## CsPbTlCl6 (space group P312), +1% biaxial strain in the (11-20) plane
MACE-MPA-0 (machine-learned potential) results
energy difference ΔE with respect to the unstrained lattice: 0.392 meV/atom
mean in-plane normal stress in the tension-positive convention: 0.154 GPa

## Ba2RhO4 (barium rhodium oxide) (space group I4/mmm, No. 139), (101) surface plane, top layer Ba, then O
r2SCAN meta-GGA results
workfunction: 1.90 eV

## Mg2Au5Ga intermetallic (space group Pbam, No. 55)
r2SCAN meta-GGA results
ε2^inter(0.5 eV): 89
ε2^inter(0.75 eV): 41
ε2^inter(1 eV): 43
ε2^inter(1.25 eV): 35
ε2^inter(1.5 eV): 24
ε2^inter(2 eV): 15

## Ti3TaNb intermetallic (space group C2/m, No. 12)
r2SCAN meta-GGA results
intraband plasma frequency: 3.74 eV
vF,rms: 2.82 ×10⁵ m/s
bulk resistivity × electron mean free path: 10.4 ×10⁻¹⁶ Ω m²
minimum plasma energy ħω_p: 2.69 eV
plasma frequency along the direction where it is highest: 4.29 eV
electrical resistivity times electron mean free path (ρ·λ) for transport along the best axis: 7.89 ×10⁻¹⁶ Ω m²

## HoOBr (space group P4/nmm, No. 129)
r²SCAN+rVV10 results
K0: 43 GPa

## Mo2PtNi (space group P4/mmm)
DFT-LDA results
volume per atom: 13.5 Å³ per atom

## RhCu5Zn6 intermetallic (space group Cmmm, No. 65)
r2SCAN meta-GGA results
intraband plasma frequency: 6.24 eV
vF,rms: 7.86 ×10⁵ m/s
bulk resistivity × electron mean free path: 10.5 ×10⁻¹⁶ Ω m²
minimum plasma energy ħω_p: 5.68 eV
plasma frequency along the direction where it is highest: 6.65 eV
electrical resistivity times electron mean free path (ρ·λ) for transport along the best axis: 9.14 ×10⁻¹⁶ Ω m²

## Ti2Cr intermetallic (space group I4/mmm, No. 139)
r2SCAN meta-GGA results
intraband plasma frequency: 2.94 eV
vF,rms: 3.16 ×10⁵ m/s
bulk resistivity × electron mean free path: 18.6 ×10⁻¹⁶ Ω m²
minimum plasma energy ħω_p: 2.47 eV
plasma frequency along the direction where it is highest: 3.16 eV
electrical resistivity times electron mean free path (ρ·λ) for transport along the best axis: 16.3 ×10⁻¹⁶ Ω m²

## Ta2HfSi3C6 (space group P3m1, No. 156)
GGA-PBEsol results
density of electronic states g(E) within roughly 0.4 eV on either side of the Fermi level: 0.308 states/eV per atom
Hill-averaged shear modulus GH: 49.44 GPa
Hill-averaged Young's modulus: 137.0 GPa
elastic stiffness c11: 353.6 GPa
elastic stiffness c12: 113.2 GPa
elastic stiffness c13: 122.5 GPa

## Sr2Mn3Sb2O2 (space group I4/mmm, No. 139)
r2SCAN meta-GGA results
volume per atom: 19.9 Å³ per atom

## LaRh2B2 (space group I4/mmm)
r2SCAN meta-GGA results
ε′(633 nm): 5.1
imaginary permittivity ε″ at 633 nm: 16

## hexagonal InGaO3
GW (G0W0 from r²SCAN) results
calculated minimum direct energy gap: 3.94 eV
Z factor at the valence band edge: 0.77
quasiparticle weight at the conduction band minimum: 0.84
calculated band-gap energy (incl. SOC): 3.64 eV
calculated Eg^dir (with SOC): 3.94 eV
experiment: InGaO3 (β-Ga2O3 type, C2/m): band gap 3.3 eV (approximate)

## D023 ZrAl3
r²SCAN+rVV10 results
formation enthalpy: -0.53 eV per atom
experiment: formation enthalpy -206 kJ/mol (at 298 K, by solution calorimetry)

## TlAcNb2O7 (thallium actinium niobium oxide) (space group P4/mmm, No. 123)
r2SCAN meta-GGA results
hole effective mass mh* in the (001) plane: 1.4 m_0

## Cr3RuN (chromium ruthenium nitride) (space group Pm-3m, No. 221)
r2SCAN meta-GGA results
magnetization M: 0.00 Bohr magnetons per atom

## Zr5Pb3O (space group P63/mcm)
r2SCAN meta-GGA results
calculated band-gap energy (incl. SOC): 0.00 eV